[experimental] Zr (ω, P6/mmm, 3 atoms per cell, 298 K, metastable, recovered from high pressure): conventional cell volume = 68.28 Å³
[experimental] PIr2 (Fm-3m, 12 atoms per cell, diffraction): conventional cell volume = 169.6 Å³
[experimental] BeCo (cP2, Pm-3m, Z = 1): conventional cell volume = 17.98 Å³
[experimental] CdCl2 (C19, R-3m, hexagonal axes, Z = 3): conventional cell volume = 223.8 Å³
[experimental] AlN (P63mc, Z = 2, diffraction): conventional cell volume = 41.72 Å³
[experimental] YbAuIn (P-62m, Z = 3, X-ray diffraction): conventional cell volume = 207.6 Å³
[experimental] LuNiC2 (Amm2, Z = 2, single crystal, 298 K, single-crystal XRD): conventional cell volume = 92.5 Å³
[experimental] La (fcc, Fm-3m, 4 atoms per cell, 298 K): conventional cell volume = 148 Å³
[experimental] Na2PtH6 (Fm-3m, Z = 4): conventional cell volume = 395.4 Å³
[experimental] TiO (B1, Fm-3m, 8 atoms per cell, 298 K): conventional cell volume = 73.14 Å³
[experimental] YCo3 (PuNi3 type, R-3m, hexagonal axes, Z = 9, powder, Debye-Scherrer X-ray diffraction): conventional cell volume = 528.3 Å³
[experimental] Ca5(PO4)3F (fluorapatite, P63/m, Z = 2, single crystal, natural mineral, minor REE and Cl): conventional cell volume = 525.3 Å³